Computed values

r2SCAN predicts that orthorhombic Ti1 W1 Zr1 (Imma) has a mean atomic volume of 19 Å³ per atom.

r2SCAN gives KTlBiF6 (Pc) a mean atomic volume of 17 Å³ per atom.

r2SCAN gives monoclinic C4 La1 Y1 (C2/m) a mean atomic volume of 15 Å³ per atom.

r2SCAN+U predicts that Tutton salt Rb2Mn(SeO4)2·6H2O has a mean atomic volume of 12 Å³ per atom.

r2SCAN predicts that MgAuZn (P-62m) has a mean atomic volume of 18 Å³ per atom.

r2SCAN+rVV10 gives rhombohedral Ac1 Na1 S2 (R-3m) a mean atomic volume of 27 Å³ per atom.

PET-OMat-S (machine-learned potential) gives tetragonal ordered GeS0.5Se0.5 (I-42d) (remark: doubtful: it relaxed to a cell whose proportions differ from the given one's by over 8%) a mean atomic volume of 29 Å³ per atom.

r2SCAN+rVV10 gives MgGeO3 (R3c) a mean atomic volume of 9 Å³ per atom. Experiment gives MgGeO3 (C2/c) a volume of 10.88 Å³/atom (293 K, diffraction).

PBEsol predicts that cubic Fe1 Ta7 (Im-3m) has a mean atomic volume of 17 Å³ per atom.

r2SCAN predicts that tetragonal Rh1 Sn2 (I4/mcm) has a mean atomic volume of 20 Å³ per atom. In experiments on Rh1 Sn2 (I4/mcm), the volume is 19.37 Å³/atom (diffraction).

r2SCAN gives tetragonal Nb5 Se4 (I4/m) a mean atomic volume of 19 Å³ per atom.

r2SCAN+rVV10 predicts that triclinic Al2 Ga1 Mo1 Te6 (P1) has a mean atomic volume of 30 Å³ per atom.